DFT results

Within r²SCAN+rVV10, GeH2At2 (space group C2/m, monoclinic) is found to have a 4s-projected electron count per Ge site in the occupied bands of 2.0, a centre of gravity of the occupied Ge 4s states with respect to the top of the valence band of -6.80 eV, a 4p-projected electron count per Ge site in the occupied bands of 2.0, a centre of gravity of the occupied Ge 4p states with respect to the top of the valence band of -3.09 eV, a 1s-projected electron count per H site in the occupied bands of 1.0 and a centre of gravity of the occupied H 1s states with respect to the top of the valence band of -5.40 eV.
RbSrRu2O8 (space group C2/m) was studied in r²SCAN, where its DOS(EF) equals 0.44 per eV per atom.
A (001) slab of MgAs2 (magnesium arsenide) (around 8 Å in thickness) was studied in PBEsol, where its a equals 7.989 Å, its b equals 9.770 Å, its mean nearest-neighbour (NN) spacing equals 2.460 Å and its z_max − z_min of the atomic positions equals 6.812 Å.
Within r²SCAN, CaNiSiN (space group P4/nmm, tetragonal) is found to have a 450 nm reflectance of 30 %, a 550 nm reflectance of 33 %, a 633 nm reflectance of 36 % and a 650 nm reflectance of 37 %.
Within r²SCAN, the Hf-Pd-Zn compound Hf3Pd4Zn4 (space group Immm, orthorhombic) is found to have an optical absorption per unit volume of a small spherical particle in water between 400 and 700 nm of 19 μm²/μm³ and an optical absorption per unit volume of a small spherical particle in water between 700 and 1350 nm of 5.0 μm²/μm³.
the scheelite ScVO4(101) surface (ScO-terminated, with O beneath, from the bulk band edges) was studied in r²SCAN, where its surface electron affinity χ equals 4.01 eV.
Within r²SCAN+rVV10, C40H24F4N2O8Rh2 (space group P-1, triclinic) is found to have a computed E_gap of 1.04 eV.
Within r²SCAN+rVV10, CsHg2F7 (cesium mercury fluoride) (space group Cmmm, orthorhombic) is found to have a total magnetic moment per atom of 0.00 μB/atom.
InMoO6 (indium molybdenum oxide) (space group C2/m, monoclinic) was studied in r²SCAN+rVV10 (remark: the magnetic order is undecided), where its maximum magnetic moment on an individual atom equals 0.57 μB, its magnetic polarization J equals 0.05 T and its energy of the lowest non-ferromagnetic order relative to the ferromagnetic state equals -7 meV per magnetic atom.
Y5MgAu6 (space group Immm) was studied in r²SCAN, where its mean Y Bader volume equals 15.2 Å^3, its mean Mg Bader volume equals 7.3 Å^3 and its mean Au Bader volume equals 30.7 Å^3.
Within r²SCAN, HfPd9Ag2 (space group P4/mmm) is found to have an incompressibility of 167 GPa.
C14H12Br2N2Pb (space group C2/c, monoclinic) was studied in r²SCAN+rVV10, where its nearest-neighbour H–C distance equals 1.08 Å, its nearest-neighbour N–C distance equals 1.33 Å, its C–C nearest-neighbor distance equals 1.36 Å, its nearest-neighbour N–Pb distance equals 2.60 Å and its nearest-neighbour H–Br distance equals 2.72 Å.
the Pt-Ni-Ag compound Pt2NiAg3 (space group C2/m, monoclinic) (lattice fixed to that of Pt2NiCu3) was studied in HSE06, where its computed E_gap equals 0.00 eV.
Ti vacancy in TiSi2O6 (space group C2/c) was studied in r²SCAN with HSE06 band edges (remark: further charges may be stable), where its no. of unpaired electrons for defect charge +1 equals 1, its no. of unpaired electrons for defect charge -1 equals 1, its no. of unpaired electrons for defect charge -2 equals 0.00 and its no. of unpaired electrons for defect charge -4 equals 0.00.
CrTh2N4 (chromium thorium nitride) (space group I4/mmm, tetragonal) was studied in PBEsol, where its incompressibility equals 247 GPa.
Within r²SCAN+rVV10, Cd5Te4S (space group R3m, rhombohedral) is found to have a volume per atom of 32.6 Å³/atom.
Within DD-RSH-CAM, a Se-site vacancy (V_Se) in Sb4Se3S3 (space group P21/m, monoclinic) (atomic position 2e: 0.82, 0.25, 0.71) (remark: further charges may be stable) is found to have a transition level ε(0/+2) measured from the VBM of 1.09 eV and a transition level ε(0/+2) measured down from the CBM of 0.43 eV.
Within r²SCAN+rVV10, C16H24O6 (space group P-1, triclinic) is found to have a volume per atom of 8.1 Å³/atom. When C16H24O6 (P-1) is measured, the volume is 8.85 Å³/atom (200 K, diffraction).
kalsilite KAlSiO4 (space group P31c, trigonal) was studied in r²SCAN, where its Kurtz–Perry effective second-harmonic generation coefficient dKP equals 0.35 pm/V, its maximum second-order NLO coefficient d for co-polarized fundamental and SH waves equals 0.52 pm/V and its Miller coefficient equals 0.141 pm/V.
a film of ZrIr3(110) on cubic lanthanum aluminate (110) was studied in r²SCAN+rVV10 (remark: this method failed a lab check: work of separation), where its interface separation energy equals 2.19 J/m².
MgCu7Al5 (space group Imm2) was studied in r²SCAN, where its computed E_gap equals 0.00 eV.
Within r²SCAN, PrRh3B2 (praseodymium rhodium boride) (space group P6/mmm, hexagonal) is found to have a ΔEf of -0.70 eV atom⁻¹.
ZnAl4O7 (space group C2/c) was studied in r²SCAN, where its incompressibility equals 146 GPa.
Zr3SiSe (space group Cmcm, orthorhombic) ((001) in-plane biaxial strain of +1.6%) was studied in MACE-MPA-0 (machine-learned potential) (remark: without LO-TO splitting), where its highest optical phonon frequency at Γ equals 319 cm^-1.
Within r²SCAN+rVV10, a stack of two HfSiTe monolayers (remark: this method failed a lab check: work of separation) is found to have a separation work of 0.438 J/m².
the Y-Sc-Al compound Y6ScAl2 (space group C2/m, monoclinic) was studied in r²SCAN, where its second-order elastic constant C46 equals -0.1 GPa.
Within r²SCAN, the Pu-Sn compound PuSn2 (space group I41/amd, tetragonal) is found to have a second-order elastic constant C11 of 98.0 GPa, a second-order elastic constant C12 of 46.9 GPa, a second-order elastic constant C13 of 43.0 GPa, a second-order elastic constant C33 of 80.0 GPa, a second-order elastic constant C44 of 27.4 GPa and a second-order elastic constant C66 of 49.6 GPa.
A randomly mixed alloy of La0.25Bi0.75VO4 (space group I41/amd, tetragonal) was studied in HSE06, where its computed band-gap energy (incl. SOC) equals 3.87 eV, its computed band gap bowing parameter equals 0.66 eV and its bowing parameter with spin-orbit coupling equals 0.91 eV.
Within HSE06, 2H-AuAlO2 (space group P63/mmc, hexagonal) is found to have a ΔEf of -1.93 eV atom⁻¹.
Within r²SCAN, MgInAl (space group C2/m) is found to have a worst-axis ρ0λ of 11.8 ×10⁻¹⁶ Ω m².
Within r²SCAN, MgZn3S4 (space group P-43m) is found to have a hole Fröhlich polaron binding energy of 57 meV and a large-polaron binding energy for electrons of 27 meV.
Cl on O's site in BaMoO3(SeO3) (space group P21/c) (site 4e at 0.49 0.15 0.33) was studied in r²SCAN with HSE06 band edges (remark: further charges may be stable), where its transition level ε(−1/+1) measured from the VBM equals 2.99 eV and its transition level ε(−1/+1) measured down from the CBM equals 1.43 eV.